Simulation summary

Q: What does r²SCAN give for monoclinic Na2Cr2TiSe6 (#12)?
A: The atomic volume is 22.4 Å³/atom.

Task: estimate the Boltzmann equation in r2SCAN, with Cd's mass set to 65.4 result for defect chalcopyrite CdGa2Te4 (temperature: 300, grain: 20, mass of: Cd, mass: 65.4).
Answer: direction-averaged κ_L (20 nm grains, 300 K, r²SCAN phonon BTE, one element's mass changed) 1.12 W/(m K)

Q: What does r2SCAN+rVV10 give for monoclinic RbAuCl4 (#15)?
A: The formation energy per atom is -1.18 eV per atom.
When it is measured, the formation enthalpy is -614 kJ/mol (isoperibol solution calorimetry).

Task: estimate the r2SCAN+U+rVV10 result for orthorhombic FeI2F2 (#65).
Answer: average Bader volume per Fe atom 10.4 Å³, average Bader volume per I atom 35.2 Å³ and average Bader volume per F atom 14.9 Å³

Task: estimate the r2SCAN with HSE06 band edges result for Rh incorporated on the Ti sublattice in rutile TiO2 (remark: further charges may be stable).
Answer: emission FWHM at room temperature for electron capture in charge state 0 0.50 eV

Task: estimate the PBEsol+DMFT result for the (0 0 1) surface plane of monoclinic SrAgCrTe3 (#11) (9.4 Å film).
Answer: largest lasting magnetic moment of any d shell in the paramagnetic regime 3.791 μB and max. instantaneous d moment 3.948 μB

Q: What does r2SCAN+rVV10 give for cubic ThRhSb (#216)?
A: The highest lattice vibrational frequency is 168 cm^-1, the frequency of the highest longitudinal optical (LO) mode at the Γ point is 162 cm^-1, the average phonon frequency is 115 cm^-1, the first-moment Debye temperature is 220 K, the width of the largest phonon bandgap is 0 cm^-1 and the zero-point energy correction is 21.4 meV atom⁻¹.

Q: What does r2SCAN+rVV10 give for orthorhombic La3SiSb (#65) (remark: metallic, and in good metals electrons carry most of the heat)?
A: The B/G is 1.84, the longitudinal elastic wave velocity (v_l) is 4.01 km/s, the transverse elastic wave velocity v_t is 2.25 km/s, the Debye velocity is 2.51 km/s, the Debye temp. is 238 K and the minimum lattice contribution to the thermal conductivity is 0.48 W/(m K).